Compound & Space group & System & Functional & Remark & ΔE$_f$ [eV per atom] & lab value \\
\hline
Ir$_2$SnSb & Pmc2$_1$, no. 26 & - & r2SCAN+rVV10 & - & -0.3 & - \\
Mn$_2$Fe$_3$Sn$_3$ & Pmmm, no. 47 & - & mBEEF & doubtful: it includes the strain energy of another functional's geometry & 0.1 & - \\
C$_3$H$_6$AgClN$_4$ & Pnma, no. 62 & - & r2SCAN+rVV10 & - & 0.0 & - \\
CsCl-type RbBr & Pm-3m, no. 221 & - & r2SCAN+rVV10 & - & -2.0 & RbBr (Fm-3m): formation enthalpy = -93.5 kcal/mol (298 K) \\
Zr3CuZn8 & R3m & - & DFT (r2SCAN) & - & -0.2 & - \\
YMg$_4$Ir & Pmma, no. 51 & - & DFT (r2SCAN) & - & -0.3 & - \\
Pd$_4$In$_3$Sn$_3$ & P2/c, no. 13 & - & N12 & doubtful: it includes the strain energy of another functional's geometry & -0.5 & - \\
ordered Ga$_{0.5}$Al$_{0.5}$Sb & R3m, no. 160 & - & DFT (r2SCAN) & - & -0.2 & - \\
Mn$_3$Cr(PO$_4$)$_4$ & Pm, no. 6 & - & r2SCAN+U & - & -2.3 & - \\
Ruddlesden–Popper Sr$_3$V$_2$O$_7$ & - & - & DFT (r2SCAN) & - & -3.0 & - \\
KAuAl$_2$O$_4$ & P-6m2, no. 187 & m/n superlattice, m = 1, n = 1 & DFT (PBEsol) & - & -2.1 & - \\
ZrOsTe & F-43m, no. 216 & - & r2SCAN+rVV10 & - & -0.5 & - \\
MgNiSi$_2$O$_6$ & Pbca, no. 61 & - & r2SCAN+U & - & -2.8 & - \\
delta-CsSnI$_3$ & - & - & r2SCAN+rVV10 & - & -1.1 & - \\
Ti$_3$Ir$_2$NiZn$_3$ & P-62m, no. 189 & - & r2SCAN+rVV10 & - & -0.6 & - \\
ordered Mg$_{0.75}$Hg$_{0.25}$S$_{0.5}$Se$_{0.5}$ & Pmm2, no. 25 & - & DFT (PBEsol) & - & -1.0 & - \\
ScVIr$_6$ & P4/mmm, no. 123 & - & hybrid DFT (HSE06) & doubtful: it includes the strain energy of another functional's geometry & -0.7 & - \\
Y$_2$Pt$_2$Cu & Immm, no. 71 & - & DFT (PBEsol) & - & -0.9 & - \\
Ca$_2$Ag$_3$Au & R-3m, no. 166 & - & r2SCAN+rVV10 & - & -0.3 & - \\
IrGe & Pnma, no. 62 & - & MS2 & - & -0.3 & formation enthalpy = -66.2 kJ/mol (by direct synthesis calorimetry) \\
CsSc$_3$Ru$_2$Sn & I4/mmm, no. 139 & - & DFT (PBEsol) & - & -0.4 & - \\
Pd10Au2In3Bi & Pmmm & - & PET-OMAD-S (machine-learned potential) & - & -0.4 & - \\
delafossite ScCuO2 & R-3m & - & DFT (LDA) & - & -2.6 & - \\
Mg3Pd6Zn & P21/m & - & DFT (r2SCAN) & - & -0.6 & - \\
Ta$_2$Te & P-3m1, no. 164 & NSP calculation & r2SCAN+rVV10 & - & 0.1 & - \\
ScHfTi2As2 & I4mm & - & DFT (r2SCAN) & - & -1.1 & - \\
La2Ni5Ga4 & Fmmm & - & DFT (r2SCAN) & - & -0.5 & - \\
EuCdP$_2$O$_7$ & P-1, no. 2 & - & DFT (r2SCAN) & - & -2.6 & - \\
Nb2Fe3Sn2 & R3m & - & BEEF-vdW & - & -0.1 & - \\
In3Te2 & R-3m & - & DFT (r2SCAN) & - & -0.3 & - \\
LuCrCoSi2 & P4/nmm & - & DFT (r2SCAN) & - & -0.6 & - \\
CaMgCu & I4mm, no. 107 & - & DFT (LDA) & - & 0.0 & - \\